First-principles data

r2SCAN+D3(BJ) run on rhombohedral AsP₃ in R3m, #160 finished: cell length a = 3.432 Å, cell length c = 23.09 Å, mass per unit volume = 3.550 g/cm^3, mean NN distance = 2.317 Å, shortest P–neighbor distance in the first coordination shell = 2.281 Å, longest P bond length in the first coordination shell = 2.353 Å
r2SCAN run on rhombohedral MgGa₂HfO₆ in R3, #146, [112̄0] axis strained uniaxially by +1.2% finished: cell length a = 5.131 Å, cell length c = 13.74 Å, mass per unit volume = 6.911 g/cm^3, mean NN distance = 1.949 Å, shortest Hf–neighbor distance in the first coordination shell = 2.028 Å, longest Hf bond length in the first coordination shell = 2.160 Å
PBEsol run on TaRuCoGa in F-43m finished: cell length a = 6.025 Å, mass per unit volume = 12.47 g/cm^3, mean NN distance = 2.609 Å
HSE06 run on rhombohedral TlCu₂InCl₆ in R3̄, #148 finished: cell length a = 6.756 Å, cell length c = 21.71 Å, mass per unit volume = 3.825 g/cm^3, mean NN distance = 2.389 Å, shortest Tl–neighbor distance in the first coordination shell = 3.259 Å, longest Tl bond length in the first coordination shell = 3.259 Å
HSE06 run on trigonal In₂Al₄As₅Bi in P3m1, #156, biaxially strained by -0.75% in the (0001) plane finished: cell length a = 4.146 Å, cell length c = 20.74 Å, mass per unit volume = 4.954 g/cm^3, mean NN distance = 2.509 Å, shortest Bi–neighbor distance in the first coordination shell = 2.638 Å, longest Bi bond length in the first coordination shell = 2.725 Å
r2SCAN run on omega-Ti, [0001] axis strained uniaxially by -1.5% finished: cell length a = 4.580 Å, cell length c = 2.782 Å, mass per unit volume = 4.718 g/cm^3, mean NN distance = 2.690 Å, shortest Ti–neighbor distance in the first coordination shell = 2.644 Å, longest Ti bond length in the first coordination shell = 2.988 Å; vs lab value: unstrained Ti (P6/mmm): a = 4.598 Å; unstrained Ti (α, hexagonal, P63/mmc): density 4.5 g/cm³
r2SCAN run on tetragonal Hf₃Ru₂Ni in P4/mmm, #123 finished: cell length a = 3.205 Å, cell length c = 9.647 Å, mass per unit volume = 13.34 g/cm^3, mean NN distance = 2.773 Å
r2SCAN run on monoclinic Ca₂LaAuTe₄ in P2/m, #10 finished: cell length a = 7.800 Å, lattice parameter b = 4.500 Å, cell length c = 7.926 Å, mass per unit volume = 5.947 g/cm^3, mean NN distance = 3.091 Å, lattice angle β of the conventional cell = 111.6 deg
r2SCAN run on orthorhombic TaIr in Pmma, #51 finished: cell length a = 13.78 Å, lattice parameter b = 2.862 Å, cell length c = 4.827 Å; vs lab value: a = 13.661, b = 2.83, c = 4.803 Å (diffraction, on the paper's own axes)
r2SCAN run on monoclinic TiMo₂Si₃Ge₃ in C2, #5, [010] axis strained uniaxially by +1.2% finished: cell length a = 4.776 Å, lattice parameter b = 8.336 Å, cell length c = 6.551 Å, mass per unit volume = 6.901 g/cm^3, mean NN distance = 2.562 Å, shortest Si–neighbor distance in the first coordination shell = 2.552 Å
HSE06 run on rhombohedral ordered Ge₀.₃₇₅Si₀.₆₂₅ in R3m, #160, [0001] axis strained uniaxially by +1.6% finished: cell length a = 3.897 Å, cell length c = 38.90 Å, mass per unit volume = 3.490 g/cm^3, mean NN distance = 2.393 Å, shortest Si–neighbor distance in the first coordination shell = 2.377 Å, longest Si bond length in the first coordination shell = 2.434 Å
r2SCAN+D3(BJ) run on Ti2Pt3S3Se7 in P3m1, at 2 GPa finished: cell length a = 3.597 Å, cell length c = 26.56 Å, mass per unit volume = 7.421 g/cm^3, mean NN distance = 2.474 Å, shortest Ti–neighbor distance in the first coordination shell = 2.447 Å, longest Ti bond length in the first coordination shell = 2.570 Å
rev-vdW-DF2 run on CdCl2-type NiI₂ in R3̄m, #166 finished: cell length a = 3.925 Å, cell length c = 19.018 Å; vs lab value: a = 3.934, c = 19.809 Å (single crystal, single-crystal X-ray diffraction)
HSE06 run on RbCuMnTe2 in F222 finished: cell length a = 6.239 Å, lattice parameter b = 6.236 Å, cell length c = 15.45 Å, mass per unit volume = 5.075 g/cm^3, mean NN distance = 2.962 Å, average nearest-neighbor distance around Te (CN = 4) = 2.744 Å
r2SCAN+rVV10 run on rhombohedral CrP₂Se₆ in R3, #146 finished: cell length a = 6.157 Å, cell length c = 19.95 Å, mass per unit volume = 4.470 g/cm^3, mean NN distance = 2.233 Å
PBEsol run on tetragonal Cs₂CrClBr₅ in I4mm, #107, AFM, alternating (001) planes finished: cell length a = 7.199 Å, cell length c = 10.97 Å, mass per unit volume = 4.399 g/cm^3, mean NN distance = 2.678 Å